How well do first-principles methods describe orthorhombic EuNiO3 perovskite?

### Bulk modulus
| source | value | notes |
|---|---|---|
| DFT (PBE) | 166 GPa | calculated |
| lab | 195 GPa | distorted perovskite, refined as orthorhombic Pbnm, 8 K, synchrotron powder XRD |